Reported measurements

By experiment, one obtains for B12C2Al (rhombohedral, R-3m, 45 atoms per cell, hexagonal axes) a unit cell volume of 337.4 Å³.
By experiment, one obtains for Al3P3H7C4N2O12F (P-1, Z = 2, 293 K, diffraction) a unit cell volume of 761.6 Å³.